Simulation summary

| Crystal | Space group | System | Method | Remark | Result | measured |
|---|---|---|---|---|---|---|
| Nb<sub>7</sub>O<sub>12</sub>F<sub>9</sub> | R3 | - | r2SCAN+rVV10 | - | maximum plasma frequency over all directions 1.29 eV | - |
| Mg<sub>4</sub>In<sub>5</sub> intermetallic | I4/mmm | - | r²SCAN | - | volume-specific absorption cross-section σ<sub>abs</sub>/V of a small sphere in H₂O (400–700 nm) 4.0 μm²/μm³; volume-specific absorption cross-section σ<sub>abs</sub>/V of a small sphere in H₂O (700–1350 nm) 1.1 μm²/μm³ | - |
| Ag(111) [Fm-3m]/TiO<sub>2</sub>(101) [I4<sub>1</sub>/amd] interface | - | - | r2SCAN+rVV10 | this method failed a lab check: work of separation | work of interfacial separation 0.697 J/m² | - |
| V<sub>2</sub>NiRh<sub>3</sub> intermetallic | Cmmm | - | r²SCAN | - | elastic stiffness C11 342 GPa; elastic stiffness C12 193 GPa; elastic stiffness C13 189 GPa; elastic stiffness C22 360 GPa; elastic stiffness C23 187 GPa; elastic stiffness C33 365 GPa | - |
| K2NaVI6 | R-3 | - | r2SCAN+U+rVV10 | - | electric field gradient (EFG) V<sub>zz</sub> at iodine nuclei 31.2 ×10²¹ V/m²; EFG asymmetry parameter η at the I site 0.18; absolute value of the nuclear quadrupole coupling constant of iodine 519 MHz; highest zero-field quadrupole resonance frequency of the I nuclei 155 MHz | - |
| LiPrO<sub>2</sub> (lithium praseodymium oxide) | P2<sub>1</sub>/c | O self-interstitial (O<sub>i</sub>), defect formation energy minimized over growth conditions | r2SCAN with HSE06 band edges | further charges may be stable | charge-state 0 formation energy (E<sub>F</sub> at the VB maximum) 1.51 eV; charge-state -1 formation energy (E<sub>F</sub> at the VB maximum) 4.02 eV; charge-state -2 formation energy (E<sub>F</sub> at the VB maximum) 6.42 eV | - |
| Sr<sub>2</sub>AlV<sub>11</sub>O<sub>22</sub> (strontium aluminum vanadium oxide) | Amm2 | - | r2SCAN+U | - | energy above the convex hull 15 meV atom⁻¹; mass density 4.87 g/cm³ | - |
| MgBeZn<sub>2</sub>O<sub>4</sub> (magnesium beryllium zinc oxide) | I-42m | - | PBEsol | - | Debye temperature Θ<sub>D</sub> from the average sound velocity 545.2 K | - |
| Cs3SbCl2F6 | C2/m | - | r²SCAN | - | m*<sub>h</sub>,∥c 6.7 m_e; hole effective mass along [010] 14 m_e; effective hole mass parallel to a 21 m_e | - |
| Gd<sub>2</sub>Zr<sub>2</sub>O<sub>7</sub> (gadolinium zirconium oxide) | C2/m | - | r²SCAN | - | absolute value of the nuclear quadrupole coupling constant of zirconium 14.6 MHz; highest zero-field quadrupole resonance frequency of the Zr nuclei 3.89 MHz | - |
| BiCu3S3 | P212121 | - | r2SCAN+rVV10 | - | cell volume per atom 18.6 Å³ per atom | volume 19.26 Å³/atom (diffraction) |
| LiInAs<sub>2</sub>O<sub>7</sub> | C2 | - | r²SCAN | - | energy separation between the two highest valence bands 0.05 eV | - |
| CaSnF<sub>6</sub> (calcium tin fluoride) | R-3 | interstitial H atom (H<sub>i</sub>) | r2SCAN with HSE06 band edges | - | (+1/−1) level relative to the valence band maximum 6.23 eV; (+1/−1) level's depth below the conduction band minimum 1.92 eV | - |
| Mg13Ag2 | P-1 | - | r²SCAN | - | Ag 4d PDOS at E<sub>F</sub> (states/eV/Ag atom) 0.028 | - |
| Al<sub>2</sub>O<sub>3</sub> (aluminum oxide) | - | vacancy-assisted diffusion of substitutional Cl on O sites, corundum, 3+ charge state | RPA+ on r2SCAN's orbitals | this method missed its lab check | migration barrier in all three dimensions 2.29 eV | - |
| La<sub>6</sub>FeGe<sub>2</sub>S<sub>14</sub> | P3 | - | r²SCAN | - | ⟨V<sub>Bader</sub>⟩(La) 20.8 Å^3; ⟨V<sub>Bader</sub>⟩(Fe) 11.5 Å^3; ⟨V<sub>Bader</sub>⟩(Ge) 12.1 Å^3; ⟨V<sub>Bader</sub>⟩(S) 27.4 Å^3 | - |